Simulation summary

With r²SCAN+rVV10, we obtain for CdGa4Sb4S [No. 160] an atomic volume of 28 A^3/atom.
Calculations on BaCu2Ga [No. 166] with r²SCAN yield an atomic volume of 22 A^3/atom.
Calculations on BaS3 [No. 113] (ε_biax = +0.5% in the (001) plane) with PBEsol yield an atomic volume of 24 A^3/atom. In experiments on unstrained BaS3 (P21212), the volume is 24.16 Å³/atom (diffraction).
With SevenNet-l3i5 (machine-learned potential), we obtain for MgLu2IrO6 [No. 148] an atomic volume of 12 A^3/atom.
With r²SCAN, we obtain for Hf3CP [Cmcm] an atomic volume of 16 A^3/atom.
With vdW-DF3-opt1, we obtain for SrMgZnGa2 [No. 119] (at a pressure of 1 GPa) an atomic volume of 21 A^3/atom.
With r²SCAN, we obtain for Sc3Cu5 [C2/c] (no spin) an atomic volume of 15 A^3/atom.
Calculations on Cs2KRbCa4Sb4 [No. 107] with r²SCAN yield an atomic volume of 42 A^3/atom.